When IST (In$_{3}$SbTe$_{2}$) in Immm is calculated with r2SCAN+rVV10, the 5s orbital population per In atom (occupied states) is 1.4, the barycentre of the filled part of the In 5s band referenced to the Fermi energy is -5.03 eV, the 5p orbital population per In atom (occupied states) is 1.6, the 5s orbital population per Sb atom (occupied states) is 1.5, the barycentre of the filled part of the Sb 5s band referenced to the Fermi energy is -9.22 eV and the 5p orbital population per Sb atom (occupied states) is 3.5.
When Ca$_{2}$NiPd$_{3}$ in R$\bar{3}$m is calculated with r2SCAN, the normalized volume derivative of the magnetic moment, (V/M)(dM/dV) is 6.65 and the incompressibility K is 103 GPa.
We ran r2SCAN on Ca$_{3}$InN$_{3}$ in Cmcm and found that its largest ω$_{LO}$ among the polar modes is 608 cm-1.
When cubic barium plutonate is calculated with r2SCAN, the mass per unit volume is 8.41 g cm⁻³. Experiment gives it a density of 8.52 g/cm³ (cubic).
When cubic ZnS(110) on a rock-salt NaI(110) substrate, coincidence cell 3 is calculated with r2SCAN+rVV10, the work of separation is 0.274 J m⁻², the minimum interfacial distance is 2.72 Å and the interfacial dipole energy is 0.545 eV.
When AsCsP2Se7 in C2 is calculated with r2SCAN+rVV10, the effective hole mass parallel to b is 1.4 m₀, the hole effective mass at 6° from [10$\bar{1}$] is 1.8 m₀ and the hole effective mass at 23° from [101] is 2.2 m₀.
We ran r2SCAN+rVV10 on FrLiMgSe2 in I-4m2 and found that its energy separation between the two highest valence bands is 0.00 eV.
We ran r2SCAN on Hf$_{3}$FeSi$_{3}$ in C2/m and found that its mean atoms-in-molecules (AIM) charge on Hf is 1.43 e, its mean atoms-in-molecules (AIM) charge on Fe is -0.61 e and its mean atoms-in-molecules (AIM) charge on Si is -1.23 e.
We ran r2SCAN with spin–orbit coupling on electrons in Ba3WO6 in C2/m and found that its Seebeck coefficient α for a doping density of 1e+18/cm³ at 900 K is -684 uV/K, its Seebeck coefficient α for a doping density of 1e+19/cm³ at 900 K is -487 uV/K, its Seebeck coefficient α for a doping density of 1e+20/cm³ at 900 K is -296 uV/K and its Seebeck coefficient α for a doping density of 1e+21/cm³ at 900 K is -135 uV/K.
We ran r2SCAN+rVV10 with HSE06 band edges on the tetragonal Sr$_{2}$TiO$_{4}$(001)/cubic ZnS(100) heterojunction and found that its valence band offset (Sr$_{2}$TiO$_{4}$ relative to ZnS) is -1.14 eV and its conduction band offset (Sr$_{2}$TiO$_{4}$ relative to ZnS) is -1.01 eV.
When K$_{2}$TcBr$_{2}$F$_{4}$ in C2/m is calculated with r2SCAN, the electron effective mass m$_{n}$* (density of states) is 11 m₀, the effective conduction band density of states (300 K) is 9.2e+20 cm^-3, the splitting between the lowest CB and the next like-spin CB is 0.00 eV, the m$_{h}$* is 15 m₀, the hole density-of-states effective mass is 14 m₀ and the N$_{v}$ at 300 K is 1.4e+21 cm^-3.
We ran PBEsol on MgZrN2 in R-3m and found that its ω$_{max}$(Γ) of the simulation cell is 626.3 cm-1.
We ran r2SCAN on Nb$_{5}$Si$_{3}$B in P6$_{3}$/mcm and found that its mean atoms-in-molecules (AIM) charge on Nb is 0.98 e, its mean atoms-in-molecules (AIM) charge on Si is -1.20 e and its mean atoms-in-molecules (AIM) charge on B is -1.30 e.
When Al$_{3}$CoNi in P3m1 is calculated with HSE06 (remark: without LO-TO splitting), the top zone-centre optical mode is 379 cm-1.
We ran PBEsol on bct Si in I4/mmm and found that its atomic volume is 21.2 A^3/atom. In the lab, Si (Fd-3m) shows a volume of 20.02 Å³/atom (diffraction).
When LaYCo2Ru2 in P-4m2 is calculated with PBEsol, the shear modulus is 22 GPa and the Young's modulus is 63 GPa.
We ran r2SCAN on Ca$_{2}$La$_{2}$PdPt$_{2}$ in C2/m and found that its ε″ (interband, 0.5 eV) is 56, its ε″ (interband, 0.75 eV) is 42, its ε″ (interband, 1 eV) is 32, its ε″ (interband, 1.25 eV) is 19, its ε″ (interband, 1.5 eV) is 15 and its ε″ (interband, 2 eV) is 10.
We ran GFN1-xTB (tight binding) on NbW3S7Se in P3m1 (+1.5% biaxial strain in the (0001) plane, other dimensions held) and found that its DOS near E$_{F}$ (about ±0.4 eV) is 0.308 states/eV per atom.
We ran r2SCAN on K$_{6}$Si$_{2}$O$_{7}$ in P2$_{1}$/c and found that its energy above hull (E$_{hull}$) is 0.0 meV atom⁻¹, its cohesive energy (E$_{coh}$) is 4.66 eV per atom and its mass per unit volume is 2.63 g cm⁻³.
When CoNi$_{4}$Al$_{5}$ in P4/mmm is calculated with r2SCAN, the computed electronic band gap is 0.00 eV.
When Y$_{3}$Au$_{2}$Zn$_{9}$ in Immm is calculated with r2SCAN, the atomic volume is 17.8 A^3/atom.
When Fe4TeSe3 in Amm2 is calculated with r2SCAN+rVV10, the formation energy per atom is -0.31 eV per atom.
When CsTl$_{2}$NbBr$_{8}$ in P2/m is calculated with r2SCAN+rVV10, the V$_{zz}$ at the Nb nucleus is -4.12 ×10²¹ V/m², the quadrupole asymmetry parameter for niobium is 0.14, the unsigned quadrupole coupling constant (QCC) of Nb is 31.9 MHz and the maximum niobium nuclear quadrupole resonance (NQR) frequency is 5.31 MHz.
When a (001) slab of RbZn$_{2}$(HPO$_{4}$)(PO$_{4}$) in P$\bar{1}$ (top layer H, then O and PO, from the bulk band edges) is calculated with HSE06, the surface ionization energy is 7.15 eV.